When a (101)-oriented surface of tetragonal NbPd2Al3 (space group P4/mmm) (8.5 Å film) is calculated with LDA, the WF is 4.39 eV. We ran PBEsol on Ti4SiSn (space group C2/m) (remark: without LO-TO splitting) and found that its highest optical phonon frequency at Γ is 305 1/cm. We ran r2SCAN+rVV10 on MgAl2S4 on ZrS3 and found that its Eb is 14.19 meV/Å², its interlayer distance is 3.417 angstrom and its interface dipole Δ is -0.034 eV. We ran r2SCAN on KNd2CuS4 (space group Cmcm) and found that its RMS atomic displacement (K, a axis, 298 K) is 0.124 angstrom, its u_rms(K) along b at 298 K is 0.126 angstrom, its rms thermal displacement of K atoms parallel to c at 298 K is 0.179 angstrom, its RMS atomic displacement (Nd, a axis, 298 K) is 0.079 angstrom, its u_rms(Nd) along b at 298 K is 0.090 angstrom and its rms thermal displacement of Nd atoms parallel to c at 298 K is 0.090 angstrom. We ran r2SCAN on hexagonal CuNb4S8 (space group P6_3/mmc) and found that its ρ × λ (worst axis) is 63.4 ×10⁻¹⁶ Ω m². We ran r2SCAN on lammerite (Cu3(AsO4)2) (space group P21/c) and found that its elastic modulus c11 is 161 GPa, its elastic modulus c12 is 82.8 GPa, its elastic modulus c13 is 77.5 GPa, its elastic modulus c22 is 169 GPa, its elastic modulus c23 is 86.1 GPa and its elastic modulus c33 is 177 GPa. We ran r2SCAN with spin–orbit coupling on conduction-band electrons in monoclinic BiP5 (space group P2_1/m) (remark: The undoped crystal's own electrons and holes change the coefficient by 10 μV/K or more up to 10²⁰ per cm³ at 300 K, up to 10²⁰ at 600 K and up to 10²¹ at 900 K, and the second set's often at heavier doping and lower temperature too. Those values hang on the overlap, and on giving electrons and holes the same relaxation time. r2SCAN can close a real gap. HSE06 gives these bands no gap) and found that its S (600 K, doping 1e+18 cm⁻³) is -9 uV/K, its S (600 K, doping 1e+19 cm⁻³) is -10 uV/K, its S (600 K, doping 1e+20 cm⁻³) is -26 uV/K and its S (600 K, doping 1e+21 cm⁻³) is -55 uV/K. When Ba2NdMoO6 (space group C2/m) is calculated with r2SCAN+U, the electric field gradient Vzz at Ba is -2.70 ×10²¹ V/m², the η of the EFG at Ba is 0.75, the magnitude of the Ba quadrupole coupling constant is 15.4 MHz, the highest nuclear quadrupole resonance frequency of barium is 8.41 MHz, the electric field gradient Vzz at Mo is 6.57 ×10²¹ V/m² and the η of the EFG at Mo is 0.13. When orthorhombic Tl2AgCaBr5 (space group Cmc2_1) is calculated with r2SCAN+rVV10, the 6s orbital population per Tl atom (occupied states) is 2.0, the thallium 6s band centre (filled states only, valence band top at zero) is -3.68 eV, the 6p orbital population per Tl atom (occupied states) is 0.8, the 4d orbital population per Ag atom (occupied states) is 9.9, the silver 4d band centre (filled states only, valence band top at zero) is -2.13 eV and the 4p orbital population per Br atom (occupied states) is 5.5. When wurtzite BeO (space group P63mc) (+5.4% shear strain between [0001] and [1-100]) is calculated with r2SCAN, the strain energy is 9.173 meV per atom and the shear stress τ is 7.882 GPa. We ran PBEsol on orthorhombic AuCu2GaTe4 (space group Amm2) and found that its calculated E_gap is 0.00 eV. When hexagonal Zr5Sn3N (space group P6_3/mcm) is calculated with PBEsol with spin–orbit coupling, the temperature coefficient of resistivity at 300 K is 0.37 % per K, the ρ(77 K) is 11 micro-ohm cm, the 300 K resistivity of a 8 nm line along the most conductive of the three axes is 56 micro-ohm cm, the electronic mean free path λ at T = 300 K weighted by contribution to the current is 4.1 nm, the transport relaxation time τtr (Drude model, 300 K) is 12 fs and the electronic thermal conductivity from the Wiedemann–Franz law at 300 K is 11 W/m-K. We ran r2SCAN on tetragonal CoNi12Ga3 (space group P4/mmm) and found that its calculated E_gap is 0.00 eV. When mcconnellite (copper(I) chromite) is calculated with r2SCAN+U, the electric field gradient Vzz at Cu is -7.98 ×10²¹ V/m², the η of the EFG at Cu is 0.00, the magnitude of the Cu quadrupole coupling constant is 42.4 MHz, the highest nuclear quadrupole resonance frequency of copper is 21.2 MHz, the electric field gradient Vzz at Cr is 1.48 ×10²¹ V/m² and the η of the EFG at Cr is 0.32. When monoclinic CaCuP2O7 (space group P2_1/c) (at 300 K) is calculated with r2SCAN, the phonon thermal conductivity is 2.7 W/m-K, the lattice contribution to thermal conductivity in the isotopically pure limit is 2.7 W/m-K, the lattice thermal conductivity κL for 100 nm grains is 2.2 W/m-K, the thermal diffusivity due to phonons is 1.1 mm²/s, the constant-volume heat capacity is 2.33 MJ/(m³ K) and the heat-capacity-weighted anharmonic phonon linewidth as a percentage of frequency is 2.0. When triclinic Ba6Cm2Mo3O18 (space group P-1) is calculated with r2SCAN+U, the shear modulus G is 44 GPa and the Young modulus is 117 GPa. We ran r2SCAN on a (010)-oriented surface of orthorhombic SmRu2B2 (space group Fddd) (top layer B, then SmRu2) and found that its scalar surface stress ½ Tr f (positive if tensile) is 2.9 N/m. We ran SevenNet-l3i5 (machine-learned potential) on orthorhombic Ba2SO (space group Pnnm) and found that its volume per atom is 28.1 Å³/atom. We ran r2SCAN+rVV10 with HSE06 band edges on the point defect V_Sb in tetragonal ordered In0.75Al0.25Sb (space group I-42m) (remark: further charges may be stable) and found that its E_ZPL (hole capture, initial charge -1) is 0.44 eV, its relaxation energy for hole capture in charge state -1 is 0.28 eV, its average phonon energy ⟨ħω⟩ for hole trapping at a defect of charge -1 is 7 meV, its lower limit of the Huang-Rhys parameter for hole capture at q = -1 is 41.6 and its ΔEb (classical, nonradiative hole capture, q = -1) is 0.02 eV. When orthorhombic MoSiB4 (space group Immm) is calculated with HSE06, the average DOS within approximately ±0.2 eV of the Fermi level is 0.210 states/eV per atom. When LiNiIrO4 (space group Imma) is calculated with r2SCAN+U, the conduction-band effective mass is 0.60 m_0. We ran r2SCAN+rVV10 on monoclinic C16H16N2O5S (space group P2_1) and found that its volume per atom is 9.4 Å³/atom. We ran r2SCAN on Sr3Pt3Si (space group Pmmn) and found that its ratio of the second-largest to the largest principal plasma energy is 0.94, its solar absorptance of a flat surface is 48 %, its visible light transmittance of a film 10 nm thick is 36 %, its LSPR quality factor −ε′/ε″ (λ = 633 nm) is 0.20, its reflectance (633 nm) is 51 % and its reflectance difference between polarizations at 633 nm is 13 points. We ran SevenNet-l3i5 (machine-learned potential) on orthorhombic zirconium orthogermanate (space group Cmmm) (-2.25% uniaxial strain along [100]) and found that its volume per atom is 11.4 Å³/atom. When unstrained ZrGeO4 (I41/a) is measured, the volume is 10.41 Å³/atom (diffraction).